With PBE, we obtain for ordered SrSe0.25S0.75 (Pm-3m) (remark: doubtful: it includes the strain energy of another functional's geometry) an E_f of -2.09 eV per atom.
With PET-OMAD-S (machine-learned potential), we obtain for SnGe4Si (I-4m2) an E_f of 0.04 eV per atom.
Calculations on HgLu3C (Pm-3m) with r2SCAN yield an E_f of -0.55 eV per atom.
Calculations on Bi2SnFr2 (Ibam) with r2SCAN+rVV10 yield an E_f of -0.40 eV per atom.
Measurements on Li2MoO4 (hexagonal, R-3) find a formation enthalpy of -1521 kJ/mol, or -2.252 eV/atom. Calculations on spinel-type dilithium molybdate with PBEsol yield an E_f of -2.22 eV per atom.
With r2SCAN, we obtain for GdFe6Ga6 (Immm) an E_f of -0.27 eV per atom.
Calculations on SnClF3 (P4/nmm) with r2SCAN+rVV10 yield an E_f of -2.31 eV per atom.
Calculations on elpasolite CoKCs2F6 with r2SCAN yield an E_f of -2.79 eV per atom.
With WC, we obtain for Sn2Ag3Ni3 (P-4m2) an E_f of 0.02 eV per atom.
Experiment gives CuSbS2 (Pnma) a formation enthalpy of -126.9 kJ/mol (powder, 298 K, EMF with a Cu+ solid electrolyte). Calculations on copper antimony disulphide (Pnma) with HSE06+D3 yield an E_f of -0.33 eV per atom.
Calculations on Nb2AcKO7 (Cc) with r2SCAN yield an E_f of -3.10 eV per atom.
Calculations on Sn2PbAs3 (C2/m) with r2SCAN+rVV10 yield an E_f of -0.04 eV per atom.
With r2SCAN, we obtain for β-cobalt oxide hydroxide (spin-unpolarized) an E_f of -1.24 eV per atom.
Calculations on ZnMg3S3Br2 (P3m1) (spin-unpolarized) with r2SCAN+rVV10 yield an E_f of -1.45 eV per atom.
With r2SCAN, we obtain for Al2InN3 (I-4m2) an E_f of -1.09 eV per atom.
With PBE, we obtain for Fe2PO4F3 (P2_1) an E_f of -1.92 eV per atom.
With r2SCAN+rVV10, we obtain for cubic antiperovskite Ca3PN an E_f of -1.25 eV per atom.
In the lab, BaO (cubic, Fm-3m) shows a formation enthalpy of -558.1 kJ/mol (293 K). Calculations on barium monoxide (P6_3/mmc) with r2SCAN yield an E_f of -2.72 eV per atom.
Calculations on CsEuCl3 (Pm-3m) with r2SCAN yield an E_f of -2.57 eV per atom.
With r2SCAN, we obtain for TlCdF3 (Pm-3m) an E_f of -2.25 eV per atom.
With r2SCAN, we obtain for aluminium tantalate (I4_1/a) an E_f of -3.15 eV per atom.
With r2SCAN+rVV10, we obtain for K5Ti3O6F5 (P21) an E_f of -3.15 eV per atom.
Calculations on Na2GeBr4 (Fmm2) with r2SCAN+rVV10 yield an E_f of -1.26 eV per atom.
With PBEsol, we obtain for BiZrLa (I4/mmm) an E_f of -0.63 eV per atom.
Calculations on VCuI2F (P2/m) with LAK (remark: doubtful: it includes the strain energy of another functional's geometry) yield an E_f of -1.21 eV per atom.
Calculations on SnTlSrNa (F-43m) with r2SCAN yield an E_f of -0.43 eV per atom.
Calculations on PtPdSr6 (R-3) with r2SCAN yield an E_f of -0.46 eV per atom.
With HSE06, we obtain for FeMnLiF6 (R3) an E_f of -2.85 eV per atom.
In the lab, BaI2 (Pnma) shows a formation enthalpy of -602 kJ/mol (298 K). With PBE, we obtain for barium diiodide (Fm-3m) an E_f of -1.83 eV per atom.
With r2SCAN, we obtain for orthorhombic indium orthovanadate an E_f of -2.29 eV per atom.
With r2SCAN+rVV10, we obtain for GeSbI2 (P-3m1) an E_f of -0.22 eV per atom.
Calculations on PtIr5Sc2 (P4/mmm) with r2SCAN yield an E_f of -0.73 eV per atom.